Calculated properties

rhombohedral YNi₃ in #166
functional: r²SCAN
magnetic moment: 0.17 μB/atom
experimental value: saturation moment per atom 0.03 μB (magnetic measurement)

Zr2N2Se in P63/mmc, +1% biaxial strain in the (0001) plane
functional: HSE
lowest optical phonon at the zone centre (negative if imaginary): 72.05 cm⁻¹

orthorhombic Ti₃Tc₂Ru in #65
functional: r²SCAN
volume: 14.6 Å³/atom

Pd(001) on MgTiO3(10−14) (ilmenite structure)
functional: r2SCAN+rVV10
spacing: 1.62 Å

crystalline V₃HfC₄ on an a-HfSiO₄ substrate, with 2 O/nm² at the interface
functional: r2SCAN with HSE06 band edges
remark: a learned potential made the glass; doubtful
hole barrier: 3.549 eV

SrMn3Al9 in C2/m
functional: r²SCAN
elastic constant (C44): 76.3 GPa
elastic constant (C55): 60.7 GPa
elastic constant (C66): 59.9 GPa
elastic constant (C15): 3.7 GPa
elastic constant (C25): -2.1 GPa
elastic constant (C35): -3.8 GPa

BaRhZnIn2 in P4/mmm
functional: r²SCAN
states at the Fermi level: 0.67 per eV per atom

trigonal KMgNiAtO₆ in #149
functional: r2SCAN+U
mean Bader basin volume (K): 21.2 Å³
mean Bader basin volume (Mg): 4.6 Å³
mean Bader basin volume (Ni): 9.2 Å³
mean Bader basin volume (At): 11.5 Å³
mean Bader basin volume (O): 16.0 Å³

film of tetragonal digallium pentatelluride (121) on tetragonal cadmium tin arsenide (100)
functional: r2SCAN+rVV10 with HSE06 band edges
valence offset (film less substrate): -0.42 eV
conduction offset (film less substrate): 0.88 eV

triclinic C₁₀H₁₃NO₅ in #2
functional: r2SCAN+rVV10
field gradient Vzz (N): 2.72 ×10²¹ V/m²
field gradient's asymmetry (N): 0.21
quadrupole coupling size (N): 1.34 MHz
highest NQR line (N): 1.08 MHz

orthorhombic EuHfS₃ in #62
functional: r²SCAN
vibrational free energy (50 K): 32 meV/atom
vibrational free energy (100 K): 28 meV/atom
vibrational free energy (200 K): 8 meV/atom
vibrational free energy (298 K): -22 meV/atom
vibrational free energy (600 K): -158 meV/atom
vibrational free energy (1000 K): -397 meV/atom

cubic scandium trialuminide (111)/trigonal Ag₂BaS₂(0001) interface
functional: r2SCAN+rVV10
remark: this method failed a lab check: work of separation
work of separation: 1.21 J/m²

trigonal GaGeAsSe in #156
functional: r2SCAN+rVV10
field gradient Vzz (Se): -11.9 ×10²¹ V/m²
field gradient's asymmetry (Se): 0.00

orthorhombic NbV₂Si in #63
functional: r²SCAN
field gradient Vzz (Nb): 6.12 ×10²¹ V/m²
field gradient's asymmetry (Nb): 0.63
quadrupole coupling size (Nb): 47.4 MHz
highest NQR line (Nb): 7.63 MHz
field gradient Vzz (V): -2.49 ×10²¹ V/m²
field gradient's asymmetry (V): 0.51

CsYbGaS3 in Cmcm
functional: r2SCAN+rVV10
net spin moment (with spin-orbit coupling): 0.11 μB per formula unit

monoclinic Rb₂LaCeSe₄ in #10
functional: r2SCAN+rVV10
electron density of states mass: 15 m_e
effective density of conduction states at 300 K: 1.5e+21 per cm³
distance to the next conduction band of its spin: 0.00 eV
hole density of states mass: 26 m_e
effective density of valence states at 300 K: 3.4e+21 per cm³
distance to the next valence band of its spin: 1.52 eV

monoclinic Ba₂EuCl₇ in #14
functional: r2SCAN+rVV10
effective density of valence states at 300 K: 5e+20 per cm³
distance to the next valence band of its spin: 0.00 eV
distance to the valence top of the other spin: 0.10 eV

ZnPbBr4 in P2/m
functional: r2SCAN+D3(BJ)
volume: 30.1 Å³/atom

rhombohedral Rh₄AsP in #166
functional: r²SCAN
mean interband ε2 from 800 to 2500 nm: 15

triclinic LiH₂C₅O₄ in #2
functional: r²SCAN
strongest infrared line: 2530 cm-1
strongest infrared line's intensity: 1870 km/mol
total infrared intensity: 7204 km/mol
highest polar longitudinal frequency: 3212 cm-1

Rb8Br5Cl3 in R-3m
functional: r2SCAN+rVV10 shifted to the HSE06 gap
onset of direct absorption at 1 per μm: 5.69 eV
calculated onset above band gap: 0.03 eV
onset of direct absorption at 10 per μm: 6.58 eV
direct absorption at 589 nm: 0.00 per μm
efficiency of an ideal solar cell 0.5 μm thick by direct absorption: 0.0 %

rhombohedral FeNi in #166
functional: WC
density of states within about 0.2 eV of the Fermi level: 0.944 states/eV per atom
mean Fermi velocity: 3.424 10⁵ m/s
spin polarisation near the Fermi level: -41.11 %
largest spin moment on one atom: 2.395 μB
experimental value: Fe0.5Ni0.5 (alloy, Fm-3m): ordered moment 2.6 μB (for Fe, neutron diffraction and magnetometry)

P6/mmm SrAg5(0001) on F-43m GaAs(110)
functional: r2SCAN+rVV10
remark: this method failed a lab check: work of separation
work of separation: 1.27 J/m²

monoclinic Ag₂ZnIn₂S₅ in #8, Li_{Zn} defect
functional: r2SCAN, against HSE06's band edges
defect's acceptor level, above the valence-band top: 0.13 eV
defect's deepest level, from the nearer band edge: 0.13 eV

rhombohedral Li₂PbSnBr₆ in #146
functional: r2SCAN shifted to the HSE06 gap + spin-orbit coupling
onset of direct absorption at 1 per μm: 3.27 eV
calculated onset above band gap: 0.06 eV
onset of direct absorption at 10 per μm: 3.38 eV
direct absorption at 589 nm: 0.00 per μm
efficiency of an ideal solar cell 0.5 μm thick by direct absorption: 2.4 %

monoclinic Sc₂S₃ in #12
functional: LDA (VWN)
calculated smallest direct gap: 1.222 eV
experimental value: Sc2S3 (Fddd): band gap 2.8 eV

tetragonal MnPt₂ in #141
functional: GGA-PBEsol
plasma energy (carriers by spin, each): 2.2 eV
states at Fermi level (carriers by spin, each): 0.21 per eV per atom
electron phonon coupling lambda (carriers by spin, each): 0.16
transport electron phonon coupling (carriers by spin, each): 0.16

rhombohedral Na₄La₃CeSe₈ in #166
functional: r2SCAN+rVV10
mean Bader basin volume (Na): 9.9 Å³
mean Bader basin volume (La): 21.9 Å³
mean Bader basin volume (Ce): 21.3 Å³
mean Bader basin volume (Se): 39.9 Å³

chalcopyrite MgSiP₂ in #122, P_{Si} defect
functional: r2SCAN with HSE06 band edges
remark: further charges may be stable
transition level above valence band (+1/-1): 1.95 eV
transition level below conduction band (+1/-1): 0.05 eV

monoclinic La₃CuO₆ in #10
functional: r²SCAN
electrons per atom (filled shells, O 2p): 4.8
band centre from the valence band top (filled shells, O 2p): -1.71 eV

CaIn2Se4 in R-3m, (0001) surface
functional: r2SCAN+rVV10
surface ionization energy: 5.44 eV

α-GaPO₄ in #152
functional: r²SCAN
refractive indices for light polarised (across c): 1.607
refractive indices for light polarised (along c): 1.626
experimental value: refractive index 1.599 (single crystal, in the basal plane), refractive index 1.611 (single crystal, along c)